Simulation summary

We ran r2SCAN+U+rVV10 shifted to the HSE06 gap on monoclinic potassium titanium vanadium chloride (KTiVCl₆) in C2/c, monoclinic and found that its calculated optical absorption onset relative to Eg is 0.02 eV, its direct-transition absorption onset at α = 10 × 10⁴ cm⁻¹ is 2.38 eV, its absorption coefficient at 589 nm from direct transitions is 0.00 per μm and its ideal solar cell efficiency for a 0.5 μm thick absorber with direct absorption only is 7.5 %.

When tetragonal Gd1 La1 O8 P2 in I4̄m2, tetragonal is calculated with HSE06, the calculated smallest direct gap is 7.40 eV.

We ran HSE06 on a random alloy of Sr0.75Ca0.25Ta2O6 in Pnma and found that its calculated band gap Eg is 4.94 eV.

When monoclinic Ca1 Ge2 O10 Sr1 Ti2 in P2₁, monoclinic (at 600 kelvin) is calculated with r²SCAN, the wavenumber below which modes carry 50% of the heat in a polycrystal with 100 nm grains is 81 cm⁻¹ and the wavenumber below which modes carry 90% of the heat in a polycrystal with 100 nm grains is 531 cm⁻¹.

When a (100)-oriented surface of orthorhombic scandium nickel silicide (Sc₃Ni₂Si₄) in Pnma, orthorhombic (a half-occupied layer of Sc termination above Sc) is calculated with r²SCAN, the vacuum work function is 3.52 eV.

When tetragonal ZrOS in P4/nmm is calculated with HSE06+SOC, the intrinsic conductivity per unit relaxation time (σ/τ) at T = 900 K is 0.00021 ×10¹⁸ per Ω m s.

When rhombohedral Ta-W-Ru-In compound TaWRu₄In₂ in R3̄m, rhombohedral (m/n superlattice, m = 1, n = 1) is calculated with r²SCAN, the E_f is -0.16 eV/atom.

When tetragonal Cu1 Ge1 In1 Se4 in I4̄, tetragonal is calculated with r²SCAN, the bulk modulus K is 41 GPa.

When monoclinic Fe-Pt-Ni compound Fe₄Pt₃Ni in C2/m, monoclinic is calculated with r²SCAN, the average volume per atom is 13.3 Å3/atom.

When AgPb3Br6Cl2 in C2/m is calculated with r2SCAN+rVV10, the unsigned on-site spin magnetic moment (Ag, w/ SOC) is 0.24 μ_B and the net spin magnetisation including spin-orbit coupling is 0.92 μB per formula unit.

When hexagonal yttrium mononitride (YN) in P6₃/mmc, hexagonal is calculated with GLLB-SC, the calculated direct band gap is 2.584 eV. Measurements on YN (Fm-3m) find a smallest direct gap of 1.45 eV (powder, optical absorption edge).

We ran HSE06 on IrNiIn4 in P4/mmm (remark: without LO-TO splitting) and found that its top zone-centre optical mode is 177 cm⁻¹.

When Mg2Pd9Ag in P4/mmm is calculated with r²SCAN, the real relative permittivity (n² − k²) at 633 nm is -9.4 and the imaginary permittivity ε″ at 633 nm is 16.

When tetragonal Cl2 La1 O2 U1 in P4mm, tetragonal (at 300 kelvin) is calculated with r2SCAN+U, the κL ∥ a (within one 100 nm grain) is 3.7 W/m-K, the lattice thermal conductivity along the b axis within a single 100 nm grain is 3.7 W/m-K and the lattice thermal conductivity κL of an individual 100 nm crystallite along the c axis is 1.2 W/m-K.

When cubic Gd-Y-Ag-In compound GdYAgIn in F4̄3m, cubic is calculated with r²SCAN, the E_f is -0.46 eV/atom.

When monoclinic Ba6 I3 Po2 Sb1 in C2/m, monoclinic is calculated with r2SCAN+rVV10, the Fermi-level DOS including spin-orbit effects is 0.38 per eV per atom.

When conduction electrons in double perovskite Ba₂MgTeO₆ is calculated with HSE06+SOC, the thermopower at room temperature for a doping level of 1e+18 cm⁻³ is -362 μV K⁻¹, the thermopower at room temperature for a doping level of 1e+19 cm⁻³ is -176 μV K⁻¹ and the thermopower at room temperature for a doping level of 1e+20 cm⁻³ is -51 μV K⁻¹.

When Sr2RuGa in R3m is calculated with HSE06, the calculated band gap Eg is 0.00 eV.

We ran r²SCAN on tetragonal cadmium indium sulfide (CdIn₂S₄) in I4̄2m, tetragonal and found that its average volume per atom is 26.0 Å3/atom. In experiments on CdIn2S4 (Fd-3m), the volume is 22.48 Å³/atom (diffraction).

We ran HSE06+SOC on conduction electrons in rhombohedral strontium zinc rhenium oxide (Sr₄ZnRe₂O₁₂) in R3̄m, rhombohedral and found that its thermopower at 600 K for a doping level of 1e+18 cm⁻³ is -785 μV K⁻¹, its thermopower at 600 K for a doping level of 1e+19 cm⁻³ is -587 μV K⁻¹, its thermopower at 600 K for a doping level of 1e+20 cm⁻³ is -388 μV K⁻¹ and its thermopower at 600 K for a doping level of 1e+21 cm⁻³ is -190 μV K⁻¹.

We ran vdW-DF-C09 on alpha-AgGaO2 in R-3m (-3% biaxial strain in the (0001) plane) and found that its average volume per atom is 11.6 Å3/atom. Experiment gives unstrained AgGaO2 (Pna21) a volume of 13.59 Å³/atom (293 K, diffraction).

We ran r2SCAN+rVV10 on Sr3P4 in Fdd2 (at 300 K) and found that its phononic part of the thermal conductivity is 2.7 W/m-K, its phonon thermal conductivity of the isotopically pure crystal is 2.7 W/m-K, its phonon thermal conductivity for a grain size of 100 nm is 1.7 W/m-K, its phononic thermal diffusivity is 1.8 mm²/s, its heat capacity at constant volume (Cv) is 1.49 MJ/(m³ K) and its heat-capacity-weighted anharmonic linewidth-to-frequency ratio in percent is 2.3.

We ran r²SCAN on hexagonal zirconium indium antimonide (Zr₆InSb₂) in P6̄2m, hexagonal and found that its reflectance trough wavelength is 480 nm and its reflectivity at the dip is 41 %.

We ran r²SCAN on orthorhombic copper protactinium sulfide (CuPaS₃) in Cmcm, orthorhombic and found that its per-atom electron population of the occupied Cu(3d) states is 9.6, its normalized first moment of the occupied Cu 3d projected density of states about the VBM is -2.79 eV, its per-atom electron population of the occupied Pa(6d) states is 2.7, its per-atom electron population of the occupied Pa(5f) states is 1.6, its normalized first moment of the occupied Pa 5f projected density of states about the VBM is -2.36 eV and its per-atom electron population of the occupied S(3p) states is 4.5.